Calculations on orthorhombic Ti-Nb-Zn compound Ti₅NbZn₆ (Immm, no. 71) with r2SCAN yield a net magnetic moment of 0.00 μB/atom. Calculations on cubic FeBaO₃ (Pm3̄m, no. 221) (+1.2% biaxial strain in the (111) plane) with PBEsol yield a net magnetic moment of 0.70 μB/atom. As measured, unstrained FeBaO3 (cubic perovskite, Pm-3m) has a saturation moment per atom of 0.7 μB (powder, in a saturating field, magnetisation). With r2SCAN+rVV10, we obtain for BaCdSbF (P4/nmm) a net magnetic moment of 0.00 μB/atom. With r2SCAN+D3(BJ), we obtain for rhombohedral V₂PSe₂ (R3̄m, no. 166) (on the lattice of Ti2PSe2) a net magnetic moment of 0.44 μB/atom. Calculations on rhombohedral V-Zn compound V₆Zn₇ (R3̄m, no. 166) with r2SCAN yield a net magnetic moment of 0.00 μB/atom. Calculations on rhombohedral sodium americium chloride Na₃AmCl₆ (R3, no. 146) with r2SCAN+rVV10 yield a net magnetic moment of 0.60 μB/atom. With r2SCAN, we obtain for tetragonal Hf-Nb-Al compound Hf₂NbAl (P4/mmm, no. 123) a net magnetic moment of 0.00 μB/atom. Calculations on monoclinic barium chromium fluoride BaCrF₄ (C2/m, no. 12) with r2SCAN+U yield a net magnetic moment of 0.67 μB/atom. With r2SCAN+U, we obtain for NiF3 (R-3) a net magnetic moment of 0.25 μB/atom. With r2SCAN, we obtain for orthorhombic barium yttrium platinum phosphide BaY₁₅Pt₁₆P₁₆ (Fmm2, no. 42) a net magnetic moment of 0.00 μB/atom. Calculations on TiAg4 (I4/m) with r2SCAN yield a net magnetic moment of 0.00 μB/atom. Calculations on cubic cobalt diselenide with HSEsol yield a net magnetic moment of 0.33 μB/atom. With r2SCAN, we obtain for monoclinic calcium lead iridium oxide CaPb₂IrO₆ (P2₁/c, no. 14) a net magnetic moment of 0.00 μB/atom. With r2SCAN+U, we obtain for triclinic CuLi₆B₄O₁₀ (P1̄, no. 2) a net magnetic moment of 0.05 μB/atom. With HSE12s, we obtain for a (100) film of Ti-Au compound TiAu (about 14 Å thick, with Pt for the outermost Au) (remark: doubtful) a net magnetic moment of 0.66 μB/atom. With r2SCAN, we obtain for orthorhombic Th-Pt-Al compound Th₂Pt₃Al₅ (Cmc2₁, no. 36) a net magnetic moment of 0.00 μB/atom.